First-principles data

PET-OMAD-S (machine-learned potential) run on Ag₂GeS₃ [Cc], biaxially strained by -1% in the (010) plane finished: volume per atom = 21.2 Å³ per atom; vs lab value: unstrained Ag2GeS3 (Cmc21): volume = 22.06 Å³/atom (diffraction)
DFT (r2SCAN) run on Na₄ThW₄O₁₆ [I4₁/a] finished: volume per atom = 15.6 Å³ per atom; vs lab value: volume = 15.48 Å³/atom (100 K, diffraction)
r2SCAN+rVV10 run on CaPuI₆ [R-3] finished: volume per atom = 41.6 Å³ per atom
MEAM (force field) run on CrMn₃Ni₂ [Amm2], pressure: 8 GPa finished: volume per atom = 11.4 Å³ per atom
hybrid DFT (HSE06) run on BaGeSi₅N₈ [Pmn2₁] finished: volume per atom = 12.2 Å³ per atom
DFT (r2SCAN) run on MgZn₃AlAsS₄ [P1] finished: volume per atom = 20.9 Å³ per atom
r2SCAN+rVV10 run on Hf4ZnGa10Al [P4mm] finished: volume per atom = 16.4 Å³ per atom
DFT (r2SCAN) run on BaPtSb [P-6m2] finished: volume per atom = 29.8 Å³ per atom
hybrid DFT (HSE06) run on Mg₅ZnN₄ [Pmmn] finished: volume per atom = 12.1 Å³ per atom
HISS run on BeZn₂Se₃ [P3m1], pressure: 1 GPa finished: volume per atom = 20.5 Å³ per atom
PET-OMat-S (machine-learned potential) run on Mn₂Fe₃Co₂Pt [C2/m], +1.2% [001] uniaxial strain finished: volume per atom = 12.6 Å³ per atom
DFT (PBEsol) run on Fe₆In₂SnSb [P-6m2], spins antiparallel between neighbouring (11-20) planes finished: volume per atom = 16.0 Å³ per atom
r2SCAN+rVV10 run on C₁₀H₇Br₃N₂O [P-1] finished: volume per atom = 12.2 Å³ per atom; vs lab value: volume = 12.64 Å³/atom (93 K, diffraction)
DFT (PBEsol) run on HfTi₂Pt₄Sb₄ [C2] (remark: doubtful: it relaxed to a cell whose proportions differ from the given one's by over 8%) finished: volume per atom = 21.5 Å³ per atom
DFT (r2SCAN) run on Sr₂AgGe₃ [Fmmm] finished: volume per atom = 25.2 Å³ per atom
DFT (r2SCAN) run on K2PuTa2O7 [I4/mmm] finished: volume per atom = 14.4 Å³ per atom